Simulation summary

At the LDA level, rhombohedral W2V3 (R-3m) shows a volume of 13.6 Å³/atom. At the HSE06 level, trigonal InNaS2 (P3m1) shows a volume of 23.2 Å³/atom. In experiments on InNaS2 (R-3m), the volume is 20.76 Å³/atom (diffraction).